First-principles data

PBEsol predicts that layered lithium cobalt oxide in R-3m, rhombohedral (pressure: 10 GPa) has a compression modulus of 204 GPa. Experimentally, LiCoO2 (R-3m) at ambient pressure has a bulk modulus of 149 GPa.
r2SCAN predicts that Pd3FeMn2Sb3 in Imm2, orthorhombic has a crystal density of 7.95 g/cm3, an E_hull (compound itself excluded from the hull) of 59 meV/atom, a cohesive energy per atom of 3.81 eV per atom and a density of states at the Fermi level of 0.21 per eV per atom.
PBEsol predicts that the (001) orthorhombic calcium chloride surface in Pnnm, orthorhombic (t_film = 4.1 Å) has a conduction band minimum below the vacuum level of 2.33 eV.
r2SCAN gives Ni2HfMgP2 in P2_1/m, monoclinic a crystal density of 7.78 g/cm3, a cohesive energy per atom of 4.92 eV per atom and a density of states at the Fermi level of 0.229 per eV per atom.
r2SCAN gives FeScH4 in P4/mmm, tetragonal a maximum local moment m_max of 2.38 Bohr magnetons, a magnetization of 0.00 T, an absolute spin polarisation at the Fermi level of 0.0 % and an E(lowest non-FM order) − E(FM) of -291 meV per magnetic atom.
an independent-particle absorption spectrum (r²SCAN, shifted to HSE06's gap) predicts that InSiTe3 in R-3, rhombohedral (remark: by direct transitions alone, 0.19 eV above the indirect gap) has an E(α = 1 μm⁻¹) of 1.40 eV.
MS2 gives antifluorite Li2S in Fm-3m (at 1.5 GPa) a cell volume per atom of 14.8 A^3/atom. In the lab, Li2S (Fm-3m) at ambient pressure shows a volume of 15.62 Å³/atom (diffraction).
r²SCAN+U gives VCu4Cl7 in F-43m, cubic a shear modulus of 5 GPa and a modulus of elasticity of 15 GPa.
r2SCAN gives Ac2O3 in P-3m1 a crystal density of 9.09 g/cm3 and a cohesive energy per atom of 6.71 eV per atom. In the lab, Ac2O3 (P-3m1) shows a density of 9.19 g/cm³ (hexagonal, 293 K).
r2SCAN gives thallium formate in Cmcm, orthorhombic a computed minimum direct band gap of 3.45 eV.
r2SCAN gives B-tantalum pentoxide in C2/c, monoclinic a crystal density of 8.75 g/cm3, an E_hull (compound itself excluded from the hull) of -112 meV/atom and a cohesive energy per atom of 7.39 eV per atom. Experimentally, Ta2O5 (phase not stated) has a cohesive energy of 7.16 eV per atom (atomization enthalpy at 298 K, from measured heats, thermochemical cycle). Experimentally, Ta2O5 (rhombic) has a density of 8.2 g/cm³.
GFN1-xTB (tight binding) gives AlGa2P2As in P3m1, trigonal (remark: without LO-TO splitting) a highest phonon wavenumber at q = 0 (without LO–TO splitting) of 398 cm-1.
r2SCAN predicts that the P_S defect in RbNbO9S2 in Pnma, orthorhombic has a RT width of the acceptor PL band of 0.80 eV.
self-consistent phonons (a learned potential corrected by PBEsol, on DFT's structure as the potential relaxed it when warm) predicts that KCaBiF6 in P-6 has a SCPH phonon free energy at 300 K using a machine-learned potential corrected to PBEsol of -3.4 meV/atom, a volume per atom at 300 K (SCPH, PBEsol-corrected ML potential) of 14.07 A^3/atom and a degree of anharmonicity σ at 300 K from SCPH, as relaxed with a machine-learning potential corrected to PBEsol of 0.33.
r2SCAN predicts that Ti2ScLiO6 in R3, rhombohedral has a computed minimum direct band gap of 4.04 eV.
r2SCAN gives In2Pd2Sr in I4/mmm, tetragonal a crystal density of 7.31 g/cm3, a cohesive energy per atom of 3.60 eV per atom and a density of states at the Fermi level of 0.43 per eV per atom.
r2SCAN gives the neutral v_O defect in CdAgSb2O7 in P-4m2, tetragonal (in the oxygen-rich limit) a ΔEf of 0.74 eV.
r2SCAN predicts that Au3Eu in P6_3/mmc, hexagonal has a crystal density of 13.82 g/cm3, an E_hull (compound itself excluded from the hull) of 25 meV/atom, a cohesive energy per atom of 3.77 eV per atom and a density of states at the Fermi level of 0.55 per eV per atom.
r²SCAN+rVV10 gives Cs2TlBiCl6 in P21/c a crystal density of 4.21 g/cm3, an E_hull (compound itself excluded from the hull) of 13 meV/atom and a cohesive energy per atom of 3.16 eV per atom.
PBE predicts that hcp cadmium (under uniaxial strain of +1.6% in the [0001] direction, other dimensions fixed) has a N(E) within ~0.2 eV of EF of 0.250 states/eV per atom, a mean carrier speed at the Fermi energy of 13.39 10⁵ m/s, an isotropically averaged Drude plasma energy of 7.728 eV, a ħω_p,ab of 7.686 eV, an ωp ∥ c of 7.810 eV and a ρ × λ (directional average) of 12.28 10⁻¹⁶ Ω m².
r²SCAN+U predicts that lithium manganese(III) oxide in P2_1/c, monoclinic has a maximum local moment m_max of 3.37 Bohr magnetons, a magnetization of 0.00 T and an E(lowest non-FM order) − E(FM) of -19.4 meV per magnetic atom. Experiment gives LiMnO2 (Pmmn) an ordered moment of 3.69 μB (for Mn, at 11 K, by neutron diffraction, on a powder).
HSEsol gives CdRbP in P-6m2, hexagonal a ΔEf of -0.37 eV per atom.
rev-vdW-DF2 gives Al2GaN3 in I4/mmm, tetragonal (+3% uniaxial deformation along [100]) a computed E_gap of 2.39 eV. Experimentally, Al2GaN3 (alloy, P63mc) has a band gap of 4.87 eV (film, optical transmittance and reflectance).
TPSS gives potassium lanthanum sulfide in R-3m, rhombohedral an electron effective mass m* of 0.66 m0.